DFT results

[r²SCAN] SnScCu (space group No. 186): crystal density = 6.593 g/cm^3, ⟨dNN⟩ = 2.675 Å, lattice parameter a = 4.379 Å, lattice parameter c = 6.893 Å, average Sc-site bond length (14 nearest neighbors) = 3.132 Å [observed: a = 4.388, c = 6.83 Å (powder and single-crystal XRD)]